Computed values

According to r2SCAN shifted to the HSE06 gap, orthorhombic CuLu<sub>2</sub>KS<sub>4</sub> (Cmcm, #63) has a long-wavelength refractive index of 2.38, an ε<sub>∞</sub> of 5.66, a real refractive index (589 nm) of 2.52, an optical anisotropy Δn in the long-wavelength limit of 0.114, a double refraction for 589 nm light of 0.141 and a photon energy hν at the 1 per micron onset of direct absorption of 2.46 eV.
According to r2SCAN, Va<sub>Mg</sub>-mediated In<sub>Mg</sub> diffusion in magnesium monoxide (q=-1) has a 3D migration barrier of 2.27 eV and an energy of the highest saddle point for an impurity jump of 2.27 eV.
At the r2SCAN with HSE06 band edges level, nitrogen at an interstitial site in bixbyite diindium trioxide (Ia-3, #206) (in the growth that favours it most) (remark: further charges may be stable) shows a charge-state +1 formation energy (E<sub>F</sub> at the VB maximum) of 3.39 eV, a charge-state 0 formation energy (E<sub>F</sub> at the VB maximum) of 5.58 eV and a charge-state -1 formation energy (E<sub>F</sub> at the VB maximum) of 8.57 eV.
At the HSE12s level, MgLaNi2P2 (P-3m1) shows a computed energy gap of 0.0 eV.
According to HSE06, an atomically thin sheet of ordered BiOCl<sub>0.5</sub>Br<sub>0.5</sub> (remark: doubtful) has an electron affinity of 4.6 eV.
According to HSEsol, a carbon-on-nitrogen substitution in antiperovskite PtFe<sub>3</sub>N (25% C) has a net μ<sub>spin</sub> per cell of 37.22 Bohr magnetons and a maximum site-projected spin moment of 3.016 Bohr magnetons.
According to r2SCAN+D3(BJ), AgCN (P6mm) (remark: doubtful: it relaxed to a cell whose proportions differ from the given one's by over 8%) has a formation energy from the elements of 0.4 eV per atom. In the lab, AgCN (R3m) shows a formation enthalpy of 146 kJ/mol (298 K, tabulated standard enthalpy).
At the r2SCAN level, orthorhombic Zn<sub>5</sub>Rh<sub>5</sub>Sr<sub>2</sub> (Pmmm, #47) shows an optical dielectric constant (real part, 633 nm) of -9.4 and an imaginary relative permittivity (2nk) at 633 nm of 18.